Calculated properties

Compound, Symmetry, observed, Method, Remark, Result
tetragonal GaAl2P2Sb, I-4m2, -, PBEsol, doubtful, mean electronic relative permittivity 10.97; mean lattice thermal conductivity at 300 K 21.52 W/(m K); lattice thermal conductivity across the c axis at 300 K 25.84 W/(m K); mean lattice thermal conductivity at 300 K with a single isotope of each element 22.04 W/(m K); long-wavelength refractive index (mean over directions) 3.312
ScInN2, P4/mmm, -, PBEsol, doubtful, mean electronic relative permittivity 11.28; mean lattice thermal conductivity at 300 K 16.29 W/(m K); lattice thermal conductivity across the c axis at 300 K 17.27 W/(m K); lattice thermal conductivity along the c axis at 300 K 14.35 W/(m K); mean lattice thermal conductivity at 300 K with a single isotope of each element 16.31 W/(m K); long-wavelength refractive index (mean over directions) 3.358
trigonal AlBPSb, P3m1, -, PBEsol, doubtful, mean electronic relative permittivity 10.78; mean lattice thermal conductivity at 300 K 72.91 W/(m K); lattice thermal conductivity across the c axis at 300 K 85.22 W/(m K); lattice thermal conductivity along the c axis at 300 K 48.30 W/(m K); mean lattice thermal conductivity at 300 K with a single isotope of each element 75.34 W/(m K); long-wavelength refractive index (mean over directions) 3.283
fluorite titanium dioxide, -, "TiO2 (P42/mnm): electronic permittivity 6.34 (average over crystal directions); TiO2 (phase not stated): refractive index 2.9 (at 488 nm, 298 K); TiO2 (rutile, P42/mnm): size of the birefringence 0.287 (at 589 nm)", PBEsol, -, mean electronic relative permittivity 10.03; long-wavelength refractive index (mean over directions) 3.167; birefringence (extraordinary less ordinary index) 0.000